First-principles data

GdNaK₂F₆ in Fm3̄m, no. 225 was studied in r2SCAN shifted to the HSE06 gap, where its direct optical absorption onset E_onset at 10 μm⁻¹ equals 9.51 eV, its α_direct at λ = 589 nm equals 0.00 per μm and its maximum theoretical PV efficiency for a 0.5-micrometer-thick absorber (direct absorption only) equals 0.0 %.
Within r2SCAN+U, MnK₃O₃ in P2₁/c, no. 14 is found to have a volume per atom of 18.1 Å³/atom. Measurements on MnK3O3 (P21/c) find a volume of 18.13 Å³/atom (diffraction).